First-principles data

With r2SCAN, we obtain for trigonal ordered Ba0.5Sr0.5CuSi in P-3m1 (wavelength: 633, thickness: 10) a minimum plasma energy over polarizations of 1.33 eV, a principal plasma energy ratio ħω_p,mid/ħω_p,max of 1, a width of the transparency window above the lowest plasmon of 0.00 eV, a reflectance R at λ = 633 nm of 61 %, a localised surface plasmon Q factor (−ε_1/ε_2) for 633 nm light of 0.48 and a L* of 82.
With r2SCAN, we obtain for orthorhombic RbBa2Nb3O10 in Cmcm an average volume per atom of 16 Å³/atom.
Calculations on zincblende aluminum arsenide in F-43m (uniaxial strain ∥ [111]: +0.5%) with PET-OMat-S (machine-learned potential) yield an E_strain of 0.237 meV atom⁻¹ and a σ (uniaxial, tension positive) of 0.628 GPa.
With r²SCAN+U, we obtain for CrVO4 in P2/c a calculated density of 4.81 g cm⁻³ and a decomposition energy ΔE_d (compound minus competing phases) of 46 meV atom⁻¹.
With a fit to the RPA's screening (on r²SCAN's bands), we obtain for rhombohedral C2H in R-3m a screening parameter of 1.51 Å⁻¹.
Calculations on monoclinic Te3I2 in C2/m with optB86b-vdW yield an average volume per atom of 37 Å³/atom.
With r2SCAN, we obtain for cubic boron arsenide a hole effective mass (harmonic mean over directions) of 0.220 mₑ.
Calculations on rhombohedral lanthanum tungsten nitride in R3m with r2SCAN yield a magnetic moment of 0.0 μB per atom.
With PBEsol, we obtain for the (001) surface of GeSiO4 in P21/c (9.4 Å film) a theoretical direct gap E_g,dir of 2.601 eV.
Calculations on a sheet of ZrSn2S6 in C2/m (1 layer) with rev-vdW-DF2 yield a cleavage energy of 0.3 J m⁻².
With PBE, we obtain for tetragonal Zr2TiSiO8 in I-4m2 an electron effective mass m* of 1.62 mₑ.
Measurements on CaF2 (Fm-3m) find a volume of 13.50 Å³/atom (100 K, diffraction). Calculations on cubic calcium fluoride in Fm-3m with PET-OMat-S (machine-learned potential) yield an average volume per atom of 14 Å³/atom.
Measurements on Na2Te (Fm-3m) at ambient pressure find a volume of 32.42 Å³/atom (diffraction). Calculations on antifluorite sodium telluride (pressure: 6 GPa) with PW91 yield an average volume per atom of 27 Å³/atom.
In experiments on CdTe (F-43m), the volume is 34.01 Å³/atom (diffraction). With revTPSS, we obtain for rock-salt CdTe in Fm-3m an average volume per atom of 28 Å³/atom.
Calculations on monoclinic Hf4N5 in C2/m with r²SCAN, from the optical spectrum yield a plasma frequency of the Drude term of 3.19 eV.
When CdS (P63mc) is measured, the electron mass is 0.2 m_e (300 K). With PBE, we obtain for zincblende cadmium sulphide in F-43m an electron effective mass m* of 0.12 mₑ.
Calculations on brucite MgH2O2 (uniaxial strain ∥ [11-20]: -1%) with GW (G0W0 from PBE) yield a theoretical bandgap of 7.5 eV.
Calculations on Na2TlTaTe4 in I-42m with HSEsol yield a theoretical bandgap of 1.4 eV.
Calculations on tetragonal yttrium dicarbide in I4/mmm with phonons alone in PBEsol, at 300 K yield an electron mean free path at 300 K of 8.3 nm.
With r²SCAN+rVV10, we obtain for orthorhombic BaH2SI2 in Pnma an average volume per atom of 28 Å³/atom.
Calculations on cubic perovskite cesium cadmium fluoride in Pm-3m with PBEsol yield a static dielectric constant of 10.
With PBE, we obtain for Y2Pt2BiSb in P-4m2 a ΔE_f of -1.1 eV atom⁻¹.
With r²SCAN+rVV10, we obtain for ErCCl in C2/m a spin polarization P of the electric current (P < 0 for minority spin) of 0.0 %, a v_F (rms) of 7.50 10⁵ m/s, a smallest principal value of the plasma frequency tensor of 0.41 eV, a resistivity–MFP product of 23.6 10⁻¹⁶ Ω m², a resistivity–mean free path product along the most favorable axis of 12.5 10⁻¹⁶ Ω m² and a max. eigenvalue of the ω_p tensor of 5.74 eV.
When ScAs (Fm-3m) at ambient pressure is measured, the volume is 20.39 Å³/atom (diffraction). Calculations on rocksalt scandium arsenide (pressure: 10 GPa) with r2SCAN yield an average volume per atom of 19 Å³/atom.
Calculations on monoclinic KCuFeF6 in Cc with r2SCAN yield an average volume per atom of 15 Å³/atom.
With r²SCAN+rVV10, we obtain for CsRbPd2F6 in I422 (no spin) a calculated density of 5.63 g cm⁻³, a cohesive energy per atom of 3.69 eV atom⁻¹ and a D(E_F) of 0.098 per eV per atom.
Calculations on YBi2O4I in P4/mmm with r²SCAN+rVV10 yield a highest value of the Brillouin figure n⁷p²/(ρv) of 592 10⁻⁹ m² s/kg, a pressure derivative of the average refractive index (dn/dP) of 9.10 10⁻³ per GPa, a maximum stress-optic coefficient of 17.86 per TPa and a maximum M_2 (longitudinal acoustic mode) of 21.22 10⁻¹⁵ s³/kg.
Calculations on orthorhombic AgPdF3 in Imma (transition: Néel) with r²SCAN fit to orders, Monte Carlo yield an antiferromagnetic ordering temperature T_N by total-energy mapping of 545 K.
Calculations on NaC10 in Cmmm with r²SCAN+rVV10 yield a magnetic moment of 0.0 μB per atom.
As measured, Zr3Au (Pm-3n) has a volume of 20.64 Å³/atom (diffraction). Calculations on A15 Zr3Au in Pm-3n with r²SCAN+SOC yield an average volume per atom of 21 Å³/atom.
Experimentally, ZnCO3 (R-3c) has a density of 4398 kg/m³ (trigonal, 298 K). Calculations on smithsonite (ZnCO3) in R-3c with r²SCAN+rVV10 yield a calculated density of 4.51 g cm⁻³, a decomposition energy ΔE_d (compound minus competing phases) of -127 meV atom⁻¹ and a cohesive energy per atom of 5.21 eV atom⁻¹.
With LDA, we obtain for cubic sodium hexafluoroantimonate(V) in Fm-3m (pressure: 6 GPa) (remark: doubtful) a hole effective mass (harmonic mean over directions) of 3.305 mₑ.